Simulation summary

Sr-Ag compound SrAg$_{5}$ (F$\bar{4}$3m), P = 1 GPa / r²SCAN (remark: without LO-TO splitting) / highest zone-center phonon frequency 220 cm⁻¹
manganese gallium germanide MnGaGe (P4/nmm), -2.4% [100] uniaxial strain / r²SCAN (remark: without LO-TO splitting) / highest zone-center phonon frequency 265 cm⁻¹
Ba₂AuN (R-3m) / MACE-MPA-0 (machine-learned potential) (remark: without LO-TO splitting) / highest zone-center phonon frequency 276 cm⁻¹
NiCoP$_{4}$O$_{12}$ (C2/c) / r2SCAN+U (remark: without LO-TO splitting) / highest zone-center phonon frequency 1341 cm⁻¹
Pt3Au2 (P-3m1), +3% biaxial strain in the (11-20) plane, other dimensions held / GGA-PBEsol (remark: without LO-TO splitting) / highest zone-center phonon frequency 134 cm⁻¹
Hf-Pt compound Hf$_{5}$Pt$_{3}$ (P$\bar{4}$m2), +1% [001] uniaxial strain / r²SCAN (remark: without LO-TO splitting) / highest zone-center phonon frequency 232 cm⁻¹
cubic Laves phase TaCr$_{2}$, +2% strain along [111], no Poisson relaxation / PET-OMAD-S (machine-learned potential) (remark: without LO-TO splitting) / highest zone-center phonon frequency 358 cm⁻¹
Ta-W compound Ta$_{4}$W (R$\bar{3}$m) / r²SCAN (remark: without LO-TO splitting) / highest zone-center phonon frequency 175 cm⁻¹
rubidium lithium rhodium fluoride Rb$_{2}$LiRhF$_{6}$ (Fm$\bar{3}$m) / GGA-PBEsol (remark: without LO-TO splitting) / highest zone-center phonon frequency 520 cm⁻¹
TaTi$_{3}$C$_{2}$N$_{2}$ (P$\bar{6}$m2) / PET-OMat-S (machine-learned potential) (remark: without LO-TO splitting) / highest zone-center phonon frequency 729 cm⁻¹
barium gold oxide BaAu$_{2}$O$_{4}$ (I4$_{1}$/a), +1.2% [001] uniaxial strain / GGA-PBEsol (remark: without LO-TO splitting) / highest zone-center phonon frequency 611 cm⁻¹
3C-SiC, +0.5% biaxial strain parallel to (111) / GFN1-xTB (tight binding) (remark: without LO-TO splitting) / highest zone-center phonon frequency 684 cm⁻¹ [experiment: unstrained SiC (3C (zinc blende), F-43m): highest zone-centre phonon 797.5 cm⁻¹ (292 K, FTIR reflectance)]
K4SnGeSe2Te2 (Pm) / r²SCAN (remark: without LO-TO splitting) / highest zone-center phonon frequency 251 cm⁻¹
rock-salt NbC (Fm-3m), +2.25% uniaxial strain along [111] / HSE (remark: without LO-TO splitting) / highest zone-center phonon frequency 534 cm⁻¹ [experiment: unstrained NbC (Fm-3m): zone-centre TO phonon 567 cm⁻¹ (zone-centre optical mode, TO and LO not distinguished)]
barium lanthanum cobalt sulfide BaLa$_{2}$CoS$_{5}$ (I4/mcm) / r²SCAN (remark: without LO-TO splitting) / highest zone-center phonon frequency 374 cm⁻¹
palladium vanadium oxide PdVO$_{4}$ (I4$_{1}$md) / r2SCAN+U (remark: without LO-TO splitting) / highest zone-center phonon frequency 743 cm⁻¹